r2SCAN run on Zr2Ti2C3 (C2/m) finished: L* (CIELAB colour) = 72, CIELAB red-green coordinate a* = -2, CIELAB b* = 3, CIELAB chroma = 4
r2SCAN+rVV10 run on amorphous 37.3ZnO-18Ga2O3-15.3In2O3-29.3SnO2 (mol%) (remark: a learned potential made the glass) finished: mass density ρ_m = 6.05 g/cc
r2SCAN+rVV10 run on C2H4LiO5P (P21/c) finished: formation energy from the elements = -1.4 eV/atom
r2SCAN+rVV10 run on Ba2N (P-3m1) finished: formation energy from the elements = -0.6 eV/atom
r2SCAN+rVV10 with HSE06 band edges run on Al2Te5 (C2/m), O atom occupying a Te lattice site (O_Te), most favourable growth environment for this defect, position 4i, (x, y, z) = (0.18, 0, 0.61) finished: formation energy (E_F = E_g/2) = 1.57 eV
HSE06 run on KZnNpO5 (C2/c) finished: calculated smallest direct gap = 2.88 eV, bandgap calculated with spin–orbit coupling (SOC) = 2.32 eV, calculated E_g^dir (with SOC) = 2.32 eV
r2SCAN+rVV10 with HSE06 band edges run on pyrite-type magnesium ditelluride (Pa-3), O atom occupying a Te lattice site (O_Te) finished: 300 K emission peak width (FWHM) for capture of a CBM electron by the -1 charge state = 0.33 eV
r2SCAN with HSE06 band edges run on Pb2B2O5 (P1), Ni atom occupying a Pb lattice site (Ni_Pb), 1a site at (0.75, 0.49, 0.17) finished: free-to-bound emission linewidth at 300 K (hole capture in charge state -1) = 0.65 eV
HSE06+SOC run on As2Te2Se (R-3m), electrons in the conduction band finished: maximum PF/τ at 300 K = 21 ×10¹⁰ W/(m K² s), maximum PF/τ at 600 K = 72 ×10¹⁰ W/(m K² s), maximum PF/τ at 900 K = 130 ×10¹⁰ W/(m K² s)
r2SCAN+U+rVV10 run on Na2Cr3Cl8 (C2/m) finished: electric field gradient V_zz at Na = -0.54 ×10²¹ V/m², (V_xx − V_yy)/V_zz at the Na site = 0.61, Na quadrupolar coupling magnitude = 1.36 MHz, highest Na NQR frequency = 0.721 MHz
SevenNet-l3i5 (machine-learned potential) run on NbCoNiAl (F-43m), at 6 gigapascals (remark: without LO-TO splitting) finished: highest optical phonon frequency at Γ = 248 cm-1
r2SCAN and r2SCAN+rVV10 run on W3Te2Se4 (P-6m2) finished: high-frequency dielectric constant = 12.4, ionic dielectric constant ε_ion = 0.34, refractive index n = 3.52, refractive index anisotropy (Δn) = 1.501, sub-gap reflectivity R = 0.311, α_el = 38.9 Å³ per formula unit
r2SCAN+rVV10 run on K2YGaBr6 (R3) finished: electric field gradient V_zz at Y = 0.53 ×10²¹ V/m², (V_xx − V_yy)/V_zz at the Y site = 0.00, electric field gradient V_zz at Ga = 0.62 ×10²¹ V/m², (V_xx − V_yy)/V_zz at the Ga site = 0.00, Ga quadrupolar coupling magnitude = 2.54 MHz, highest Ga NQR frequency = 1.27 MHz
r2SCAN run on W76Mo24 metallic glass (remark: a learned potential made the glass; some cells are partly ordered) finished: harmonic c_V at 500 K = 0.151 J g⁻¹ K⁻¹, harmonic c_V at 600 K = 0.152 J g⁻¹ K⁻¹
r2SCAN run on Bi2PdO4 (Pbca) finished: calculated electronic band gap = 1.2 eV
r2SCAN run on MgAg9Al2 (P4/mmm) finished: bare intraband plasma frequency ħω_p = 7.66 eV, smallest principal value of unscreened ħω_p = 7.18 eV, localized surface plasmon resonance quality factor −ε_1/ε_2 at 633 nm = 2.1, percentage of solar radiation absorbed by an opaque slab = 17 %, VLT (10 nm film) = 43 %, width of the energy range where the principal components of Re ε differ in sign = 0.00 eV
HSE06 run on GdOS (Cmce) finished: calculated smallest direct gap = 3.15 eV
HSE06+D3 run on alpha-tetrafluoromethane, at 4 gigapascals (remark: doubtful: the pseudopotential, basis or grid may have caused an error) finished: cell length a = 7.951 Å, lattice parameter b = 3.931 Å, lattice parameter c = 7.641 Å, crystallographic density D_x = 2.788 g/cc, relative volume variation = -20.68 % [measured: CF4 (C2/c): a = 8.435, b = 4.32, c = 8.48 Å (diffraction, on the paper's own axes)]
r2SCAN run on Pu2H3Cl (P-3m1) finished: 3p orbital population per Cl atom (occupied states) = 5.2, occupied Cl 3p band center relative to the Fermi level = -7.01 eV
r2SCAN run on TmBi2O4Br (P4/mmm) finished: O quadrupolar coupling magnitude = 3.78 MHz, highest O NQR frequency = 1.01 MHz
r2SCAN run on KBaHgSb (P4/nmm), (101) surface plane finished: valence band maximum below the vacuum level = 3.0 eV
r2SCAN with HSE06 band edges run on BeSiAsP (I2_12_12_1), As monovacancy (V_As), in the growth environment that most promotes this defect finished: formation energy (E_F = E_g/2) = 2.50 eV
r2SCAN+rVV10 shifted to the HSE06 gap run on C4H10CuIN2 (C2/m) finished: absorption threshold for vertical transitions at α = 1 μm⁻¹ = 4.69 eV, calculated absorption onset relative to the band gap = 0.83 eV, absorption threshold for vertical transitions at α = 10 μm⁻¹ = 5.15 eV, direct contribution to the absorption coefficient at 589 nm = 0.00 per μm, ideal solar cell efficiency for a 0.5 μm thick absorber with direct absorption only = 0.0 %
HSE12s run on 4H-Ge (P63/mmc) finished: calculated direct gap E_g,dir = 0.604 eV